Simulation summary

Task: estimate the r2SCAN+U+rVV10 result for tetragonal Mn3Sr4O8Cl2 [I4/mmm, no. 139] (at 300 K).
Answer: upper cut-off frequency enclosing 50% of the integrated spectral thermal conductivity κ(ω) for 100 nm grains 102 cm-1 and upper cut-off frequency enclosing 90% of the integrated spectral thermal conductivity κ(ω) for 100 nm grains 334 cm-1

Q: What does PBEsol give for monoclinic AlGa3Sb3As [Pm, no. 6]?
A: The compression modulus is 55 GPa.

Task: estimate the PBEsol+DMFT at 600 K with a fixed double counting, paramagnetic result for orthorhombic AlNb3C [Cmcm, no. 63].
Answer: DMFT-calculated electronic gap of the paramagnet 0.0 eV, effective mass enhancement from dynamical mean-field theory 1.10, γ_DMFT per f.u. 5.5 mJ/(mol K²), largest equal-time local moment ⟨m_z²⟩^(1/2) from dynamical mean-field theory (DMFT) 1.71 μ_B and DMFT long-time local moment along one axis in the paramagnetic state, maximum over sites 0.10 μ_B

Q: What does r2SCAN+rVV10 give for trigonal Mg2CaAs2 [P-3m1, no. 164]?
A: The ρ is 3.43 g/cm³ and the cohesive energy (E_coh) is 3.53 eV per atom.
When it is measured, the density is 3.4 g/cm³ (Al2CaSi2 type, X-ray density).

Q: What does PBEsol with spin–orbit coupling give for rhombohedral Ge5Te6 [R-3m, no. 166]?
A: The Tc (μ* = 0.10) is 2.8 K and the Tc (μ* = 0.16) is 1.3 K.

Task: estimate the HSE06 result for rhombohedral cobalt zirconium hexafluoride [R-3, no. 148].
Answer: calculated direct gap Eg^dir 5.19 eV

Q: What does HSE06 give for monoclinic lithium metaphosphate [P2_1/c, no. 14]?
A: The calculated direct gap Eg^dir is 7.64 eV and the bandgap calculated with spin–orbit coupling (SOC) is 7.64 eV.

Task: estimate the r2SCAN+rVV10 result for a-Zr0.7La0.3O1.345N0.336 (remark: a learned potential made the glass).
Answer: phonon heat capacity Cv(500 K) in the harmonic approximation 0.461 J/g·K and phonon heat capacity Cv(600 K) in the harmonic approximation 0.474 J/g·K

Q: What does HSE06+D3(BJ) give for C8H8N2Se2 [C2/c] (at 3 GPa)?
A: The calculated direct band gap is 1.815 eV.

Task: estimate the r2SCAN result for tetragonal VNb2B2 [P4/mbm, no. 127].
Answer: ε2 at 3 eV excluding the intraband (Drude) term 18 and ε2 at 5 eV excluding the intraband (Drude) term 13

Task: estimate the HSE06 result for tetragonal Os2BaP2 [I4/mmm, no. 139].
Answer: bandgap calculated with spin–orbit coupling (SOC) 0.00 eV

Task: estimate the r2SCAN result for chlorine at an interfacial interstitial position in the HfSi2(010)/Si(001) contact (1.69×10¹⁴ per cm²) (remark: another sort of site lies lower; a lone dopant may differ; an idealized interface; this method failed its lab check).
Answer: n-type Schottky barrier height 0.27 eV and hole Schottky barrier height 0.51 eV

Q: What does r2SCAN give for orthorhombic Al6W [Cmcm, no. 63]?
A: The elastic stiffness C11 is 220 GPa, the elastic stiffness C12 is 47.8 GPa, the elastic stiffness C13 is 70.3 GPa, the elastic stiffness C22 is 217 GPa, the elastic stiffness C23 is 57.2 GPa and the elastic stiffness C33 is 165 GPa.

Task: estimate the r2SCAN result for trigonal Al2Au3CuZr2 [P3m1, no. 156].
Answer: unscreened free-carrier plasma energy ħω_p 3.20 eV, lowest of the three principal unscreened plasma energies 2.39 eV, lowest plasmon energy 13.85 eV, solar absorptivity of the opaque material 49 %, daylight transmission at 10 nm thickness 22 % and bandwidth of hyperbolic dispersion 0.00 eV

Q: What does r2SCAN+rVV10 with HSE06 band edges give for O vacancy in C6H4Ag2N2O5 [P21/c] (site 4e at 0.18 0.52 0.25, in equilibrium with the phases into which the crystal would decompose) (remark: further charges may be stable)?
A: The charge-state 0 formation energy (EF at the VB maximum) is 1.47 eV.

Q: What does PET-OMat-S (machine-learned potential) give for trigonal Ga2InNAs2 [P3m1, no. 156]?
A: The formation enthalpy is 0.02 eV per atom.

Task: estimate the r2SCAN result for L10 PdMn.
Answer: Raman scattering efficiency of the most intense mode 0 ×10⁻⁹ per cm per sr and total Raman efficiency S_tot 0 ×10⁻⁹ per cm per sr

Task: estimate the r2SCAN+rVV10 result for trigonal Zn2SrSb2 [P-3m1, no. 164].
Answer: volume per atom 26.8 Å3/atom
In experiments on it, the volume is 27.06 Å³/atom (diffraction).

Q: What does r2SCAN with the coupling to phonons give for tetragonal Zn9Cu2Ba [I4_1/amd, no. 141]?
A: The linear specific heat coefficient at the r2SCAN level is 10.96 mJ/(mol K²).

Q: What does r2SCAN+rVV10 give for tetragonal CrTa4 (100) [I4/m, no. 87] (3.6 Å film)?
A: The magnetic moment is 0.69 μB per atom.

Q: What does r2SCAN give for rhombohedral IrY6O12 [R-3, no. 148]?
A: The elastic stiffness C15 is 3.7 GPa.

Task: estimate the r2SCAN+rVV10 result for orthorhombic germanium(II) telluride (100) [Pnma, no. 62] (top layer Ge, then Te, from the bulk band edges).
Answer: E_vac − E_VBM 4.41 eV

Task: estimate the PBEsol, with HSE06's band energies result for cubic Cd3MgSe4 [P-43m, no. 215].
Answer: acoustic-phonon contribution to the hole resistivity, to the nearest 5% 10 %, τm (holes) 19 fs, μh (best axis, full matrix elements) 37 cm² V⁻¹ s⁻¹, magnitude of the Seebeck coefficient at a hole concentration of 10¹⁸ cm⁻³ in that model 500 uV/K, hole density-of-states effective mass (HSE06 bands) 1.34 m₀ and p-type weighted mobility μp(md*/m0)^(3/2) 58 cm² V⁻¹ s⁻¹

Task: estimate the HSEsol result for tetragonal barium trisulfide [P4bm, no. 100].
Answer: calculated direct gap Eg^dir 2.34 eV, bandgap calculated with spin–orbit coupling (SOC) 2.27 eV, ρ 4.02 g/cm³ and signed distance to the hull of all other phases (positive above) 32 meV/atom
Experimentally, BaS3 (P-421m) has an optical gap of 2.6 eV (give or take 0.1, at room temperature, from a Tauc plot of transmittance, on a polycrystalline film), a band gap of 2.6 eV (film, 295 K, optical transmission) and a density of 3.94 g/cm³.

Task: estimate the r2SCAN result for hexagonal RuLa6Ge2 [P-62m, no. 189].
Answer: absorption cross section per unit volume of a small sphere in water from 400 to 700 nm 13 μm²/μm³ and absorption cross section per unit volume of a small sphere in water from 700 to 1350 nm 5.7 μm²/μm³

Q: What does r2SCAN+rVV10 give for F-43m TiPtSn(110) on Pn-3m Cu2O(110)?
A: The ideal work of separation is 2.49 J/m2, the shortest distance across the interface is 1.88 angstrom and the interface dipole potential step ΔV is 0.43 eV.

Task: estimate the r2SCAN+rVV10 result for Na2MgSn2S6 [C2/m].
Answer: calculated direct gap Eg^dir 2.27 eV

Task: estimate the r2SCAN result for monoclinic Ti4YCa3O12 (100) [Pm, no. 6] (top layer 2 O, then O, CaYTi2, O, 2 O, 2 O and O and, on the other side, top layer 2 O, then O).
Answer: average surface energy 1.35 J/m2 and azimuthally averaged mean surface stress (tensile > 0) 2.1 N/m

Task: estimate the r2SCAN+rVV10 shifted to the HSE06 gap result for Tl4La3CeSe8 [R-3m].
Answer: long-wavelength refractive index 2.50, electronic contribution to the dielectric constant 6.25, RI at 589 nm 2.64, double refraction at long wavelengths 0.006, birefringence at 589 nm 0.003 and absorption threshold for vertical transitions at α = 1 μm⁻¹ 3.74 eV

Task: estimate the HSE06 result for orthorhombic trilithium vanadate [Pmn2_1, no. 31].
Answer: calculated direct gap Eg^dir 5.81 eV
In experiments on it, the optical gap is 3.87 eV (single crystal, UV-visible transmission edge).

Q: What does r2SCAN+rVV10 with HSE06 band edges give for the Na self-interstitial in trigonal Mg2Na14Te9 [P-3, no. 147]?
A: The trap level Et − Ev (0/1+) is 2.95 eV and the trap depth Ec − Et (0/1+) is 0.08 eV.

Q: What does r2SCAN with HSE06 band edges give for a vacant K site in monoclinic Cu4KAsS4 [P2_1, no. 4] (in the growth that favours it most)?
A: The charge-state 0 formation energy (EF at the VB maximum) is 1.29 eV and the charge-state -1 formation energy (EF at the VB maximum) is 1.42 eV.